First-principles data

r2SCAN+rVV10 run on GeSb2O7 (#14) finished: net magnetization = 0.0 μ_B/atom
DFT (r2SCAN) run on mercury bismuth arsenide HgBiAs, slab cut parallel to the (11-20) plane, ~8 Å thick, outermost Hg replaced by Zn finished: ionisation energy = 4.2 eV
DFT (r2SCAN) run on CaO (calcia) (#194), at T = 600 K finished: phonon frequency below which 50% of the heat is carried = 106 cm⁻¹, phonon frequency below which 90% of the heat is carried = 248 cm⁻¹
DFT (r2SCAN) run on NaLi7Zn4Se4S4 (#156) finished: largest squared coupling factor of the thickness-shear mode = 31.4 %
hybrid DFT (HSE06) run on Ga2Te5 (C2/m) finished: calculated smallest direct gap = 1.22 eV [experimental value: Ga2Te5 (I4/m): smallest direct gap 1.36 eV (film, optical absorption corrected for scattering)]
hybrid DFT (HSE06) run on InAl3Ga3P4Sb3 (#8), under biaxial strain of +3% in the (001) plane finished: minimum optical phonon frequency ω_min at the Γ point (imaginary modes negative) = 46.87 cm⁻¹
OFR2 run on titanium ruthenium molybdenum nitride Ti2RuMoN4 (#187) finished: heat of formation = -0.9 eV/atom
DFT (r2SCAN) run on barium zinc niobium oxide Ba4ZnNb3O12 (#229) finished: net magnetization = 0.0 μ_B/atom
rSCAN run on La-Ag-Cu-Al compound La2Ag3CuAl4 (#115) finished: density of states N(E) averaged over approximately E_F ± 0.4 eV = 0.584 states/eV per atom
DFT (r2SCAN) run on Mg-Ir-Zn compound MgIr4Zn8 (#139) finished: interband imaginary permittivity ε″ at 3 eV = 6.4, interband imaginary permittivity ε″ at 5 eV = 13
PBE0 run on hexagonal chromium(I) hydride finished: heat of formation = 0.0 eV/atom [experimental value: formation enthalpy -6 kJ/mol, or -0.031 eV/atom (298 to 423 K)]
hybrid DFT (HSE06) run on Na2CaFeCl6 (P1) finished: calculated bandgap = 4.0 eV
DFT (r2SCAN) run on half-Heusler TiFeSb finished: mean coefficient of linear thermal expansion at 1000 K = 10.8 10⁻⁶/K, mean coefficient of linear thermal expansion at 1300 K = 10.8 10⁻⁶/K
r2SCAN+rVV10 run on Ir (110) [Fm-3m] grown on Ta (110) [Im-3m], coincidence cell 3 finished: work of separation (WoS) = 6.92 J m-2, shortest interfacial contact distance = 2.58 Å, V_CPD = 0.125 eV
DFT (r2SCAN) run on YRh5InAs2 (P4/mmm) finished: mean Y Bader volume = 14.9 Å³, mean Rh Bader volume = 17.1 Å³, mean In Bader volume = 14.5 Å³, mean As Bader volume = 16.6 Å³
r2SCAN + SOC run on BaAl(BO3)F2 (barium aluminum borate difluoride) (#176), p-type conduction (remark: The holes are so heavy that they may hop rather than move in bands, which the calculation assumes) finished: (S²σ/τ)_max at room temperature = 22 ×10¹⁰ W/(m K² s), (S²σ/τ)_max at T = 600 K = 25 ×10¹⁰ W/(m K² s), (S²σ/τ)_max at T = 900 K = 24 ×10¹⁰ W/(m K² s)
hybrid DFT (HSE06) run on CdBeSe2 (P-4m2) finished: calculated bandgap = 2.5 eV
hybrid DFT (HSE06) run on Ga4NP2As (#8), under uniaxial strain of +3% in the [001] direction, other dimensions fixed finished: calculated bandgap = 0.2 eV
HSE06 + SOC run on calcium magnesium nickel hydride CaMgNiH4 (#198), negative charge carriers (e⁻) finished: S (600 K, doping 1e+18 cm⁻³) = -779 uV/K, S (600 K, doping 1e+19 cm⁻³) = -581 uV/K, S (600 K, doping 1e+20 cm⁻³) = -383 uV/K, S (600 K, doping 1e+21 cm⁻³) = -192 uV/K
DFT (r2SCAN) run on Y-Ni-In compound Y11Ni4In9 (#65), (010) facet, top layer 2 In, then 2 Y finished: surface relaxation Δz of the outer In atoms (relative to the slab center, outward positive) = -0.08 Å
r2SCAN + SOC run on gallium chromium niobium oxide GaCrNbO6 (#102) finished: magnetocrystalline anisotropy coefficient = 0.085 MJ/m³, E_MCA = 0.050 meV per magnetic atom, magnetization due to electron spin = 0.25 T
r2SCAN+rVV10 run on Cs4BeBi2 (R-3m) finished: ΔE_hull = 45 meV per atom, E_coh = 2.16 eV/atom, ρ_calc = 4.44 g/cm^3, energy of formation including the spin-orbit interaction = -0.424 eV/atom
MACE-MPA-0 (machine-learned potential) run on yttrium niobium sulfide YNbS4 (#15) finished: minimum optical phonon frequency ω_min at the Γ point (imaginary modes negative) = 57.33 cm⁻¹
DFT (r2SCAN) run on lanthanum gold ruthenium oxide LaAuRuO4 (#57) finished: maximum local moment m_max = 0.92 Bohr magnetons, net magnetization = 0.00 T, magnitude of the spin polarisation of the Fermi-level density of states = 0.00 %, energy of the lowest non-ferromagnetic order relative to the ferromagnetic state = -8 meV per magnetic atom